Calculated properties

According to HSE06 hybrid DFT, orthorhombic SrCaZnAs2 (Cmc21, #36) (+1.6% (100) biaxial strain) has a theoretical smallest direct gap of 1.318 eV, an energy relative to the unstrained cell of 3.470 meV/atom and a mean in-plane stress, positive in tension of 1.346 GPa.

In experiments on SiO2 (P42/mnm), the optical gap is 8.75 eV (single crystal, 290 K, optical absorption threshold). According to GLLB-SC, β-cristobalite silica (I-42d, #122) has a theoretical smallest direct gap of 10.30 eV.

According to HSE06 hybrid DFT, monoclinic Mg3Ga2P4 (C2/c, #15) (at 6 gigapascals) has a theoretical smallest direct gap of 1.518 eV.

At the optPBE-vdW level, tetragonal ordered Mg0.5Cd0.25Zn0.25O (P-4m2, #115) shows a theoretical smallest direct gap of 1.413 eV.

According to r2SCAN meta-GGA, tetragonal ordered Sr0.5Ca0.5O (P4/mmm, #123) (at 6 gigapascals) has a theoretical smallest direct gap of 3.781 eV.

At the evGW@r2SCAN level, monoclinic ordered CsCuTe0.75Se0.25 (Cm, #8) (ε_[100] = -4.5%, uniaxial) shows a theoretical smallest direct gap of 2.424 eV.

At the HSE06 hybrid DFT level, tetragonal ordered Ga0.6In0.4P0.4Sb0.6 (I-4m2, #119) shows a theoretical smallest direct gap of 0.344 eV.

Experiment gives unstrained InS (orthorhombic, Pnnm) a smallest direct gap of 2.58 eV (single crystal, 10 K, optical absorption). At the DFT (PBEsol) level, orthorhombic indium monosulfide (Pnnm, #58) (ε_[001] = +1%, uniaxial) (remark: doubtful: it relaxed to a cell whose proportions differ from the given one's by over 8%) shows a theoretical smallest direct gap of 1.378 eV.

According to HSE06 hybrid DFT, KTlTeSe4 (Cm) (+1.6% biaxial strain in the (001) plane) has a theoretical smallest direct gap of 1.569 eV.

According to SCAN+rVV10, trigonal Al3As2Sb (P3m1, #156) has a theoretical smallest direct gap of 1.080 eV.

According to mBJ, Mg4SSe3 (Pm-3m) (+1.6% uniaxial strain along [110], other dimensions held) has a theoretical smallest direct gap of 2.797 eV.

At the HSE06 hybrid DFT level, trigonal InAl2P3 (P3m1, #156) (at 3 gigapascals) shows a theoretical smallest direct gap of 2.956 eV.

At the HSE06 hybrid DFT level, orthorhombic ordered In0.25Al0.75Sb (Pmm2, #25) (+1.6% [100] uniaxial strain, lateral dimensions fixed) shows a theoretical smallest direct gap of 1.465 eV.

At the HSE06 hybrid DFT level, monoclinic MgCu2GeTe3Se (Cm, #8) (in the MgCu2SiTe3Se lattice) shows a theoretical smallest direct gap of 1.094 eV.

According to HSE06 hybrid DFT, monoclinic ordered Ga0.4Al0.6As (Cm, #8) has a theoretical smallest direct gap of 2.231 eV.

At the r2SCAN meta-GGA level, a (11-20)-cut slab of ordered Ba0.8Ca0.2Te (thickness ≈ 10 Å, indexed as {110} in the underlying cubic cell, Pb substituted for the outermost Ba) shows a theoretical smallest direct gap of 1.321 eV.